| Crystal | Symmetry | Case | Theory | Remark | Result | measured |
|---|---|---|---|---|---|---|
| Lu3Pt4 | R-3 | - | r2SCAN meta-GGA | - | free-carrier plasma frequency 3.20 eV; rms Fermi velocity ⟨v_F²⟩^(1/2) 4.79 ×10⁵ m/s; ρ_0 × λ 24.8 ×10⁻¹⁶ Ω m²; plasma frequency along the direction where it is lowest 3.16 eV; largest principal plasma frequency 3.29 eV; best-axis ρλ 22.7 ×10⁻¹⁶ Ω m² | - |
| monoclinic CrSe2O6 | #14 | - | r2SCAN+U | - | modulus of elasticity in shear 25.2 GPa; Young's modulus 61.4 GPa; Poisson coefficient 0.22; ρ 3.92 g/cm³; modulus of hydrostatic compression 31.4 GPa; Ranganathan–Ostoja-Starzewski anisotropy index 4.2 | - |
| Cu2Mn3O8 | C2/m | - | r2SCAN+U | - | largest sphere-integrated spin magnetic moment 2.62 μ_B | - |
| tetragonal Al2GaSc9 | #123 | - | r2SCAN meta-GGA | - | Sc 3d PDOS per atom integrated over occupied states 1.9; occupied Sc 3d band center relative to the Fermi level -1.10 eV; Ga 4s PDOS per atom integrated over occupied states 1.3; occupied Ga 4s band center relative to the Fermi level -6.37 eV; Ga 4p PDOS per atom integrated over occupied states 2.9; occupied Ga 4p band center relative to the Fermi level -1.89 eV | - |
| InGaTe2 | - | sheet | DFT-LDA | doubtful | electron affinity (EA) 4.16 eV | - |
| α-magnesium sesquicarbide | - | - | Boltzmann equation in r2SCAN | - | relative coherence contribution to the lattice thermal conductivity at room temperature (BTE, r2SCAN) 0.73 %; anisotropy factor κ_lat(max)/κ_lat(min) at room temperature from the BTE with the r2SCAN meta-GGA 1.40; smallest principal value of the lattice thermal conductivity tensor at room temperature from the Boltzmann transport equation with r²SCAN 23.76 W m-1 K-1; mean ratio of phonon line width to phonon frequency at room temperature (DFT-BTE, r2SCAN) 0.78 %; r2SCAN direction-averaged lattice thermal conductivity κ_L at room temperature 29.2 W m-1 K-1 | - |
| tetragonal PdGd2BaO5 | #127 | - | r2SCAN meta-GGA | - | V_zz at the Ba nucleus -7.37 ×10²¹ V/m²; EFG asymmetry parameter η at the Ba site 0.00; size of the Ba NMR quadrupolar coupling C_Q 42.0 MHz; highest zero-field quadrupole resonance frequency of the Ba nuclei 21.0 MHz; V_zz at the Gd nucleus 10.2 ×10²¹ V/m²; EFG asymmetry parameter η at the Gd site 0.12 | - |
| GaAl7O12 | R-3 | Cl on O's site, site 18f at 0.0 0.16 0.25 | r2SCAN with HSE06 band edges | - | 300 K emission peak width (FWHM) for capture of a VBM hole by the 0 charge state 0.88 eV | - |
| monoclinic V2PtTe3 | #8 | - | r2SCAN+rVV10 | - | maximum magnetic moment on an individual atom 2.49 μ_B; J_s 0.00 T; absolute value of the spin polarization at E_F 0.00 %; energy of the lowest non-ferromagnetic order relative to the ferromagnetic state -147 meV per magnetic atom | - |
| Dy2B4C | Immm | electrons | r2SCAN + spin-orbit coupling | The undoped crystal's own electrons and holes change the coefficient by 10 μV/K or more up to 10²¹ per cm³ at 300 K, up to 10²¹ at 600 K and up to 10²¹ at 900 K, and the second set's often at heavier doping and lower temperature too. Those values hang on the overlap, and on giving electrons and holes the same relaxation time. r2SCAN can close a real gap | thermopower at room temperature for a doping level of 1e+18 cm⁻³ -4 μV/K; thermopower at room temperature for a doping level of 1e+19 cm⁻³ -4 μV/K; thermopower at room temperature for a doping level of 1e+20 cm⁻³ -4 μV/K; thermopower at room temperature for a doping level of 1e+21 cm⁻³ -3 μV/K | - |
| orthorhombic Mo4WNb | #65 | - | r2SCAN meta-GGA | - | real part of the relative permittivity at 633 nm -1.4; imaginary part of the dielectric function at 633 nm 28 | - |
| monoclinic AlGaTe3 | #9 | substitutional Si on the Al site (Si_Al) | DD-RSH-CAM | - | (+1/-1) charge transition level above the VBM 1.13 eV; (+1/-1) charge transition level below the CBM 0.47 eV | - |
| trigonal Sc3SeI4Br3 | #156 | - | r2SCAN+rVV10 | - | V_zz at the Sc nucleus -0.155 ×10²¹ V/m²; EFG asymmetry parameter η at the Sc site 0.33; size of the Sc NMR quadrupolar coupling C_Q 0.824 MHz; highest zero-field quadrupole resonance frequency of the Sc nuclei 0.175 MHz; V_zz at the Se nucleus -0.52 ×10²¹ V/m²; EFG asymmetry parameter η at the Se site 0.00 | - |
| AgF | P63/mcm | - | r2SCAN meta-GGA | - | DOS effective mass m_d* of the conduction band 0.86 m_0; CB effective density of states at room temperature 2e+19 cm⁻³; CB1–CB2 separation 4.18 eV; effective mass (holes) 3.9 m_0; valence band DOS mass 10 m_0; VB effective density of states at room temperature 8.2e+20 cm⁻³ | - |
| monoclinic Ga5Cu2Mg5 | #12 | - | r2SCAN meta-GGA | - | color coordinate L* 88; color coordinate a* 0.00; b* value -2; chroma in the CIE L*a*b* colour space 2 | - |
| triclinic CrV5P6O24 | #1 | - | r2SCAN+U | - | elastic constant C11 255 GPa; elastic constant C12 113 GPa; elastic constant C13 115 GPa; elastic constant C22 234 GPa; elastic constant C23 139 GPa; elastic constant C33 239 GPa | - |
| Be2SeS | I-42d | - | DD-RSH-CAM with spin-orbit coupling | - | calculated band gap 4.13 eV | - |
| CuIn5Se4S4 | P-42m | - | r2SCAN + spin-orbit coupling | The undoped crystal's own electrons and holes change the coefficient by 10 μV/K or more up to 10¹⁹ per cm³ at 600 K and up to 10²⁰ at 900 K, and the second set's often at heavier doping and lower temperature too. Those values, of which some even have their sign reversed, hang on the gap, and on giving electrons and holes the same relaxation time. r2SCAN usually makes a gap too narrow. HSE06 gives these bands a gap of 1.34 eV; The holes are so heavy that they may hop rather than move in bands, which the calculation assumes | carrier concentration n = p in the undoped material at 600 K 2.2e+17 cm⁻³; carrier concentration n = p in the undoped material at 900 K 3e+18 cm⁻³ | - |
| Ca5Si3 | I4/mcm | - | r2SCAN meta-GGA | - | DOS(E_F) 0.25 per eV per atom | - |
| hexagonal Nb4C2PS | #187 | - | r2SCAN meta-GGA | - | ρλ along the worst axis 20.7 ×10⁻¹⁶ Ω m² | - |
| monoclinic C14H10Br2HgN4S2 | #15 | - | r2SCAN+rVV10 | - | Hg 5d PDOS per atom integrated over occupied states 10; centroid of the occupied Hg 5d PDOS (E_VBM = 0) -5.57 eV; C 2p PDOS per atom integrated over occupied states 2.7; centroid of the occupied C 2p PDOS (E_VBM = 0) -5.26 eV; N 2p PDOS per atom integrated over occupied states 3.5; centroid of the occupied N 2p PDOS (E_VBM = 0) -4.32 eV | - |
| Pt(111) [Fm-3m]/Sr4P2O(001) [I4/mmm] interface, lattice match 3 | - | - | r2SCAN+rVV10 | this method failed a lab check: work of separation | W_sep 1.96 J/m² | - |
| tetragonal bismuth copper oxysulfide (BiCuOS) | #129 | negative charge carriers (e⁻) | HSE06 + spin-orbit coupling | - | thermopower at room temperature for a doping level of 1e+18 cm⁻³ -340 μV/K; thermopower at room temperature for a doping level of 1e+19 cm⁻³ -160 μV/K; thermopower at room temperature for a doping level of 1e+20 cm⁻³ -73 μV/K | - |
| zinc-blende GaP | F-43m | - | HSE06 hybrid DFT | of the electrons alone, at long wavelengths | refr. index 2.99; refractive index anisotropy (Δn) 0.000 | refractive index 2.964 (at 10000 nm) |